First-principles data

r²SCAN predicts that W2K2O7 [P21/c, no. 14] has a density of 5.78 g/cm³, an energy above competing phases of -20 meV/atom and a cohesive energy of 5.81 eV/atom.

AFQMC predicts that Be3MgH4F4 [C2, no. 5] has a cohesive energy of 3.867 eV/atom.

r²SCAN+rVV10 gives C6H13InO3 [P1] a volume of 9.5 Å³ per atom. In experiments on it, the volume is 10.25 Å³/atom (100 K, diffraction).

r²SCAN predicts that ZrScC [C2/m, no. 12] has an interband ε2 (3 eV) of 6.9 and an interband ε2 (5 eV) of 8.2.

r²SCAN predicts that Cu2Ni3Tb(21-31) [P6/mmm, no. 191] (non-spin-polarized) has a surface energy of 1.95 J/m².

r²SCAN+rVV10 predicts that W3MoTe2Se6 [P-6m2] (at 600 K) has a lattice thermal conductivity within one 100 nm grain (a) of 12 W/(m K), a lattice thermal conductivity within one 100 nm grain (b) of 12 W/(m K) and a lattice thermal conductivity within one 100 nm grain (c) of 0.23 W/(m K).

HSE06 gives ErCaCsBr6 [P312, no. 149] (remark: 4f levels left out) a computed band gap of 6.04 eV.

r²SCAN gives YAu2In2 [Pmmn] a colour CIELAB (L*) of 84, a colour CIELAB (a*) of -2, a colour CIELAB (b*) of 8 and a colour CIELAB (C*) of 8.

r²SCAN+rVV10 predicts that HgCa3O4(011) [Pmmn, no. 59] has a surface energy of 0.57 J/m².

r²SCAN+rVV10 predicts that Bi2Te3-type In2Te3 [R-3m] has a bulk modulus of 35 GPa.

r²SCAN gives AlPd2Mg3 [Fd-3m, no. 227] a quadrupole coupling size (Pd) of 102 MHz, a highest NQR line (Pd) of 30.7 MHz, a field gradient Vzz (Al) of -1.71 ×10²¹ V/m², a field gradient's asymmetry (Al) of 0.00, a quadrupole coupling size (Al) of 6.04 MHz and a highest NQR line (Al) of 1.81 MHz.

HSE06 gives FeMnSe3 [P21/m] a largest spin moment on one atom of 3.826 μB.